- InAl2BN4 [P-42m], -2% uniaxial strain along [001]: PBE0@PBE calculated band gap 3.90 eV
- spinel MgIn<sub>2</sub>Se<sub>4</sub>: DFT-HSE06 calculated band gap 1.75 eV
- Ba<sub>3</sub>Dy<sub>2</sub>O<sub>6</sub> [R-3c, rhombohedral]: DFT-HSE06 (remark: 4f levels left out) calculated band gap 4.95 eV
- GeC [R-3m, rhombohedral], +2% uniaxial strain along [1-100]: DFT-PBEsol calculated band gap 0.36 eV
- CsTiNbO<sub>5</sub> [C2/m, monoclinic]: DFT-r2SCAN calculated band gap 3.21 eV
- LuScAu [Pnma, orthorhombic]: DFT-r2SCAN calculated band gap 0.00 eV
- Si2TeO7 [P-1]: DFT-HSE06 calculated band gap 5.01 eV
- wurtzite-derived BeSiN<sub>2</sub>: DFT-HSE06 calculated band gap 6.50 eV
- hexagonal Li<sub>3</sub>P [P6<sub>3</sub>/mmc, hexagonal]: GLLB-SC calculated band gap 1.96 eV
- fcc Ti, +1.6% biaxial strain in the (111) plane: DFT-PBEsol calculated band gap 0.00 eV [measured: unstrained Ti (P63/mmc): band gap 0 eV (a metal, no gap)]
- LiGa<sub>2</sub>AsSe<sub>2</sub> [I-4m2, tetragonal]: DFT-HSE06 calculated band gap 1.76 eV
- KLiBe2As2 [P63/mmc]: DFT-HSE06 calculated band gap 1.94 eV
- SbOF [Aem2, orthorhombic]: r2SCAN+D4 calculated band gap 3.61 eV
- Ti<sub>2</sub>CuGa<sub>5</sub> [P4/mmm, tetragonal]: DFT-r2SCAN calculated band gap 0.00 eV
- MgV2O5 [Cmcm]: r2SCAN+rVV10 calculated band gap 1.64 eV
- HAlO<sub>2</sub> [Pmn2<sub>1</sub>, orthorhombic]: DFT (LDA) calculated band gap 6.41 eV
- SrMg<sub>2</sub>N<sub>2</sub> [P-3m1, trigonal]: HSE06+D3 calculated band gap 3.10 eV
- NaCuSnS<sub>3</sub> [Cmcm, orthorhombic]: DFT-HSE06 calculated band gap 0.49 eV
- SrCu<sub>2</sub>ZnO<sub>4</sub> [I4mm, tetragonal]: DFT-r2SCAN calculated band gap 0.10 eV
- RhOsO<sub>4</sub> [Cmmm, orthorhombic]: DFT-r2SCAN calculated band gap 0.00 eV
- H<sub>2</sub>B<sub>2</sub>P<sub>2</sub>O<sub>7</sub> [C2, monoclinic]: DFT-HSE06 calculated band gap 8.19 eV
- cubic CsPbCl3 [Pm-3m]: r2SCAN+rVV10 calculated band gap 2.31 eV
- cubic BAs, +3% biaxial strain in the (001) plane: GW (G0W0@PBE) calculated band gap 1.15 eV [measured: unstrained BAs (F-43m): band gap 1.8 eV (approximate value)]
- CdZn<sub>2</sub>S<sub>3</sub> [P3m1, trigonal]: DFT-HSE06 calculated band gap 2.68 eV
- Ba<sub>3</sub>N<sub>2</sub>H<sub>4</sub> [R-3m, rhombohedral]: DFT-HSE06 calculated band gap 2.61 eV
- TaMoS<sub>2</sub>Se<sub>2</sub>, free-standing 2D crystal, +0.5% biaxial strain in its plane: DFT-r2SCAN calculated band gap 0.00 eV
- Rh<sub>6</sub>Cu<sub>3</sub>Al<sub>46</sub> [I4, tetragonal]: DFT-r2SCAN calculated band gap 0.00 eV
- antifluorite Li2Te [Fm-3m]: DFT-HSE06 calculated band gap 3.18 eV
- Li2WO4·H2O [P21]: r2SCAN+rVV10 calculated band gap 5.75 eV
- TeO<sub>2</sub> [P2<sub>1</sub>/c, monoclinic]: DD-r2SCANH with spin-orbit coupling calculated band gap 4.17 eV [measured: TeO2 (P41212): optical gap 3.69 eV (from a Tauc plot for an indirect gap, at room temperature, by diffuse reflectance, on a powder)]
- La<sub>2</sub>PoI<sub>2</sub> [P-3m1, trigonal]: vdW-DF-cx calculated band gap 0.00 eV
- Cu2WS4 [P-42m]: DFT-HSE06 calculated band gap 2.17 eV [measured: Cu2WS4 (I-42m): band gap 2.1 eV (powder, diffuse reflectance)]